{"compound": "L12 YPd3", "space_group": "Pm-3m, no. 221", "method": "r2SCANh", "volume [Å³/atom]": 17, "experimental value": "volume = 16.83 Å³/atom (diffraction)"}
{"compound": "KYbBr3", "space_group": "Pm-3m, no. 221", "method": "PBEsol", "volume [Å³/atom]": 34}
{"compound": "Y5Pt2Ag", "space_group": "I4/mcm, no. 140", "method": "r²SCAN", "volume [Å³/atom]": 25}
{"compound": "LiFeO2", "space_group": "C2/m", "method": "PBEsol", "remark": "doubtful", "volume [Å³/atom]": 8}
{"compound": "Ca2LaCd2Ge2O8(AsO4)", "space_group": "I41/acd, no. 142", "method": "r²SCAN", "volume [Å³/atom]": 13}
{"compound": "TbFe4Si2", "space_group": "Pnnm, no. 58", "method": "r²SCAN", "volume [Å³/atom]": 14}
{"compound": "La2Y3LuO9", "space_group": "P3m1, no. 156", "method": "SevenNet-0 (machine-learned potential)", "volume [Å³/atom]": 15}
{"compound": "BaSr2H6", "space_group": "Immm", "method": "r²SCAN", "volume [Å³/atom]": 18}
{"compound": "Yb(IO3)3·2H2O", "space_group": "P-1, no. 2", "method": "r2SCAN+rVV10", "volume [Å³/atom]": 12, "experimental value": "volume = 12.66 Å³/atom (diffraction)"}
{"compound": "Ca3NCl3", "space_group": "P21/m, no. 11", "method": "r²SCAN", "volume [Å³/atom]": 22}
{"compound": "Zr2Ni3Si", "space_group": "P63/mmc", "method": "r²SCAN", "volume [Å³/atom]": 14}
{"compound": "BaSrHf2O6", "space_group": "Imm2, no. 44", "method": "HISS", "volume [Å³/atom]": 14}
{"compound": "Y5In3S", "space_group": "P63/mcm, no. 193", "method": "r²SCAN", "volume [Å³/atom]": 27}
{"compound": "K3USi2O8", "space_group": "P-3m1, no. 164", "method": "r2SCAN+U", "volume [Å³/atom]": 16}
{"compound": "Sr3NF3", "space_group": "Pm-3m, no. 221", "method": "r²SCAN", "volume [Å³/atom]": 20}
{"compound": "ScInN2", "space_group": "Pmn21", "method": "LDA", "volume [Å³/atom]": 14}
{"compound": "VRu2Zn", "space_group": "Fm-3m", "method": "r²SCAN", "volume [Å³/atom]": 13}
{"compound": "La4C2F5", "space_group": "Immm, no. 71", "method": "r²SCAN", "volume [Å³/atom]": 19}
{"compound": "YNi4As2", "space_group": "P42/mnm", "method": "r²SCAN", "volume [Å³/atom]": 14}
{"compound": "C8H6F3IO6S", "space_group": "P-1, no. 2", "method": "r2SCAN+rVV10", "volume [Å³/atom]": 12}
{"compound": "Ga5H9", "space_group": "I4mm, no. 107", "system": "at 1 GPa", "method": "PET-MAD-S 1.6+D3(BJ) (machine-learned potential)", "volume [Å³/atom]": 15}
{"compound": "Rb2SiO3", "space_group": "P21/c", "method": "r²SCAN", "volume [Å³/atom]": 19, "experimental value": "volume = 19.01 Å³/atom (diffraction)"}
{"compound": "tantalum trisulphide", "space_group": "C2/m, no. 12", "method": "r2SCAN+D4", "volume [Å³/atom]": 20, "experimental value": "volume = 19.46 Å³/atom (293 K, diffraction)"}
{"compound": "NaV3(PO4)3", "space_group": "Ima2", "method": "r²SCAN", "volume [Å³/atom]": 12, "experimental value": "NaV3(PO4)3 (Imma): volume = 11.77 Å³/atom (diffraction)"}